Computed values

We ran DFT-PBEsol on trigonal Ga3B2SbN3As3 [P31m] and found that its volume per atom is 14.7 Å^3/atom. When LaCrOSe2 [C2/m] is calculated with MACE-MPA-0 (machine-learned potential), the volume per atom is 19.9 Å^3/atom. We ran DFT-HSE06 on KBeSb [P-6m2] and found that its volume per atom is 27.8 Å^3/atom. When monoclinic URbOCl4 [C2/m] is calculated with r²SCAN+rVV10, the volume per atom is 26.6 Å^3/atom. As measured, BaAu2 (P6/mmm) has a volume of 27.44 Å³/atom (diffraction). When hexagonal Ba-Au compound BaAu2 [P6/mmm] is calculated with DFT-r2SCAN, the volume per atom is 28.4 Å^3/atom. When tetragonal ordered In0.75Al0.25Sb [I-42m] is calculated with r²SCAN+rVV10, the volume per atom is 33.1 Å^3/atom. When cubic copper silicide (Cu7Si) [Fm-3m] is calculated with GFN1-xTB (tight binding), the volume per atom is 13.9 Å^3/atom. When monoclinic palladium titanium sulfide (PdTi6S12) [C2/m] is calculated with DFT-r2SCAN, the volume per atom is 18.9 Å^3/atom. When FrWF6 [C2/c] is calculated with r²SCAN+U, the volume per atom is 20.0 Å^3/atom. We ran PET-MAD-S 1.6 (machine-learned potential) on Sc4La3BiO12 [P1] (-2% biaxial strain in the (001) plane) and found that its volume per atom is 13.1 Å^3/atom. We ran DFT-HSE06 on Hg7In [Fm-3m] and found that its volume per atom is 27.3 Å^3/atom. When tetragonal Pt-Cu-Al compound Pt2CuAl [I4/mmm] is calculated with r²SCAN+rVV10, the volume per atom is 13.6 Å^3/atom. We ran rVV10 on triclinic C10H6Cl2AgI4N2 [P-1] and found that its volume per atom is 17.7 Å^3/atom. When trigonal Ti2VSiC4 [P3m1] (-0.5% axial strain in the [11-20] direction) is calculated with HSE12s, the volume per atom is 11.7 Å^3/atom. When monoclinic Sr6PN2Cl3 [C2/m] is calculated with r²SCAN+rVV10, the volume per atom is 24.9 Å^3/atom. When LaMgPdSn2 [I-4m2] is calculated with DFT-r2SCAN, the volume per atom is 24.1 Å^3/atom.